Measured properties

LiIO3 (P6322, 10 atoms per cell, diffraction) by measurement -> volume of the unit cell 134.8 Å³, or 13.48 Å³ per atom
Cs2NaFeC6N6 (P21/c, 32 atoms per cell, diffraction) by measurement -> volume of the unit cell 634.6 Å³, or 19.83 Å³ per atom
C8H5ClN2O6 (P-1, 44 atoms per cell, 93 K, diffraction) by measurement -> volume of the unit cell 499.1 Å³, or 11.34 Å³ per atom
GdCu (CsCl type, Pm-3m, Z = 1, X-ray diffraction) by measurement -> volume of the unit cell 42.99 Å³, or 21.49 Å³ per atom
CdSe2 (Pa-3, Z = 4) by measurement -> volume of the unit cell 289.5 Å³, or 24.12 Å³ per atom
CsN3 (I4/mcm, Z = 4, 295 K, synchrotron powder XRD) by measurement -> volume of the unit cell 347.1 Å³, or 21.69 Å³ per atom
SrGaCu2 (R-3m, hexagonal axes, 12 atoms per cell, diffraction) by measurement -> volume of the unit cell 251.6 Å³, or 20.96 Å³ per atom
SiC (15R1 (cchch stacking), R3m, 30 atoms per cell, hexagonal axes) by measurement -> volume of the unit cell 308.3 Å³, or 10.28 Å³ per atom
MnSe (Fm-3m, 8 atoms per cell, powder, X-ray diffraction) by measurement -> volume of the unit cell 163 Å³, or 20.38 Å³ per atom
CHON (Pna21, 64 atoms per cell, 293 K, diffraction) by measurement -> volume of the unit cell 698.2 Å³, or 10.91 Å³ per atom
CdSnAs2 (chalcopyrite, I-42d, Z = 4, 300 K) by measurement -> volume of the unit cell 443.1 Å³, or 27.69 Å³ per atom
SrCoO3 (2H-BaNiO3 type, P63/mmc, Z = 2, high-temperature phase) by measurement -> volume of the unit cell 109.5 Å³, or 10.95 Å³ per atom
Eu2TiO4 (K2NiF4 type, I4/mmm, Z = 2) by measurement -> volume of the unit cell 189 Å³, or 13.50 Å³ per atom
ThMn2Ge2 (ThCr2Si2 type, I4/mmm, Z = 2, powder, X-ray diffraction) by measurement -> volume of the unit cell 182.5 Å³, or 18.25 Å³ per atom
Na2CuP2O7 (P21/c, Z = 4, diffraction) by measurement -> volume of the unit cell 607.4 Å³, or 12.65 Å³ per atom
BaFe2Se3 (Pnma, Z = 4, 5 K, diffraction) by measurement -> volume of the unit cell 588.1 Å³, or 24.50 Å³ per atom